DFT results

Crystal & Symmetry & Case & experiment & Method & Remark & Highest-frequency Γ mode without LO–TO splitting [cm⁻¹] \\
\hline
layered LiCoO2 & R-3m & +1.5% biaxial strain in the (0001) plane & unstrained LiCoO2 (rhombohedral layered, R-3m): highest zone-centre phonon = 595 cm⁻¹ (Raman spectroscopy) & PBEsol & without LO-TO splitting & 575 \\
cubic niobium carbide & - & +1.6% equibiaxial strain in (111) & unstrained NbC (Fm-3m): zone-centre TO phonon = 17 THz, or 567 cm⁻¹ (zone-centre optical mode, TO and LO not distinguished) & MEAM (force field) & without LO-TO splitting & 540 \\
HfSiC$_{2}$ & P3m1, No. 156 & - & - & PBEsol & without LO-TO splitting & 783 \\
CaAl$_{2}$Se$_{4}$ & I$\bar{4}$, No. 82 & - & - & PET-OMAD-S+D3(BJ) (machine-learned potential) & without LO-TO splitting & 388 \\
zinc-blende InP & F-43m & - & highest zone-centre phonon = 308.2 cm⁻¹ (zincblende, 4.2 K, quoted from earlier work) & PBEsol & without LO-TO splitting & 296 \\
gallium(III) sulfide & Cmc2$_{1}$, No. 36 & - & Ga2S3 (Cc): highest zone-centre phonon = 407 cm⁻¹ (powder, Raman scattering) & r2SCAN+rVV10 & without LO-TO splitting & 408 \\
perovskite KMgF3 & Pm-3m & - & highest zone-centre phonon = 498 cm⁻¹ (cubic perovskite, highest of three infrared-active f1u modes, infrared absorption) & PBEsol & without LO-TO splitting & 469 \\
TiSiN & I$\bar{4}$m2, No. 119 & - & - & PET-OMAD-S (machine-learned potential) & without LO-TO splitting & 651 \\
LaCu$_{2}$ & P6/mmm, No. 191 & at 2.5 GPa & - & optB88-vdW & without LO-TO splitting & 211 \\
ordered Ga$_{0.5}$Al$_{0.5}$As & P3m1, No. 156 & -2.4% equibiaxial strain in (0001) & - & PBE+D3(BJ) & without LO-TO splitting & 375 \\
double perovskite tricalcium tungstate & - & - & highest zone-centre phonon = 810 cm⁻¹ (polycrystal, Raman) & HSE06 & without LO-TO splitting & 830 \\
Rb$_{2}$SrSb$_{2}$O$_{7}$ & I4/mmm, No. 139 & - & - & r²SCAN & without LO-TO splitting & 741 \\
calcium cyanamide & R$\bar{3}$m, No. 166 & - & highest zone-centre phonon = 2031 cm⁻¹ (powder, IR absorption) & r²SCAN & without LO-TO splitting & 2070 \\
cobalt arsenide & P6$_{3}$/mmc, No. 194 & - & - & PBEsol & without LO-TO splitting & 332 \\
LaAuO$_{2}$ & P6$_{3}$/mmc, No. 194 & - & - & r²SCAN & without LO-TO splitting & 655 \\
2H-AuAlO2 & P63/mmc & - & - & PBE & without LO-TO splitting & 749 \\